Calculated properties

Sc8AsPS4 (Amm2, no. 38) was studied in MS-B86bl (remark: doubtful: it includes the strain energy of another functional's geometry), where its ΔHf equals -1.49 eV atom⁻¹.

Within r²SCAN, PdAuZn6 (C2/m, no. 12) is found to have a ΔHf of -0.22 eV atom⁻¹.

LiTl2CuSiTe4 (Cm) was studied in r²SCAN+rVV10, where its ΔHf equals -0.38 eV atom⁻¹.

Within PET-OMat-S (machine-learned potential), PtPdNiAl (Pmmm, no. 47) is found to have a ΔHf of -0.62 eV atom⁻¹.

Within PBEsol, CsNO3 (Pa-3) is found to have a ΔHf of -1.10 eV atom⁻¹. Measurements on CsNO3 (P31) find a formation enthalpy of -506 kJ/mol (298 K).

Ca2PdZn5 (Cmcm, no. 63) was studied in r²SCAN, where its ΔHf equals -0.36 eV atom⁻¹.

PdCuZn2 (Fm-3m, no. 225) was studied in r²SCAN, where its ΔHf equals -0.33 eV atom⁻¹.

Within r²SCAN, HfTiCr4 (F-43m) (1 + 1 superlattice) is found to have a ΔHf of 0.09 eV atom⁻¹.

Within r²SCAN, HfNb3Ga2C2 (P3m1) is found to have a ΔHf of -0.67 eV atom⁻¹.

Within r²SCAN, Ba2InSn (P21/m, no. 11) is found to have a ΔHf of -0.73 eV atom⁻¹.

Within r²SCAN, Sc6Co2In (Immm, no. 71) is found to have a ΔHf of -0.28 eV atom⁻¹.

Within SCAN, TiAuIn (F-43m, no. 216) is found to have a ΔHf of -0.59 eV atom⁻¹.

Within r²SCAN+rVV10, AsF (P21, no. 4) is found to have a ΔHf of -1.35 eV atom⁻¹.

Hf3Co2Si3 (Cmcm, no. 63) (spin-restricted) was studied in r²SCAN, where its ΔHf equals -0.81 eV atom⁻¹.

Zn2TiO4 (C2, no. 5) was studied in r²SCAN, where its ΔHf equals -2.35 eV atom⁻¹. When Zn2TiO4 (Fd-3m) is measured, the formation enthalpy is -1650 kJ/mol (298 K, experimental value quoted from Kubaschewski's tables).

Ba2Pt4AuIn3 (P-4m2) was studied in r²SCAN, where its ΔHf equals -0.71 eV atom⁻¹.

CuCr4O12 (C2, no. 5) was studied in r²SCAN+U, where its ΔHf equals -1.48 eV atom⁻¹.

Zr2Sn (P63/mmc) was studied in HSE06, where its ΔHf equals -0.56 eV atom⁻¹.

Within r²SCAN, Th2Rh3IrSi4 (P-4m2, no. 115) is found to have a ΔHf of -1.14 eV atom⁻¹.

Within r²SCAN+rVV10, ThTe3 (P21/m, no. 11) is found to have a ΔHf of -1.14 eV atom⁻¹.

ScSn2SbS6 (P1) was studied in HSE06+D3, where its ΔHf equals -0.89 eV atom⁻¹.

Fe3O(TeO3)3Cl (P21/c, no. 14) was studied in r²SCAN+U, where its ΔHf equals -1.38 eV atom⁻¹.

Within LDA, Zn2Be3Te5 (I-4m2, no. 119) is found to have a ΔHf of -0.35 eV atom⁻¹.

Within r²SCAN, La2HfRh4Ge3 (P-4m2, no. 115) is found to have a ΔHf of -0.96 eV atom⁻¹.